Computed values

crystal, symmetry, system, method, theoretical band gap [eV], observed
PbCl4, C2/c, at 3 GPa, mBJ, 2.3, -
ScAu4Al3, R-3m, -, r2SCAN meta-GGA, 0.0, -
FePd9Au2, P4/mmm, -, HSE06 hybrid DFT, 0.0, -
F, I4/m, at 0.5 GPa, MS-PBEl, 4.1, -
Au4BeCd3, I4/mmm, -, HSE06 hybrid DFT, 0.0, -
CuAu-ordered copper indium sulfide, P-4m2, "+3% biaxial strain in the (100) plane, other dimensions held", HSE06 hybrid DFT, 1.0, "unstrained CuInS2 (chalcopyrite, I-42d): band gap = 1.53 eV (single crystal, 300 K, spectroscopic ellipsometry)"
Cd3Se2S, Cc, -, r²SCANh, 1.7, -
BaCuRuO5, P-1, -, HSE06 hybrid DFT, 1.0, -